Simulation summary

Compound & Method & Volume [Å³ per atom] & observed \\
\hline
AlB2-type ZrB2 & DFT (LDA) & 9.9 & volume = 10.18 Å³/atom (diffraction) \\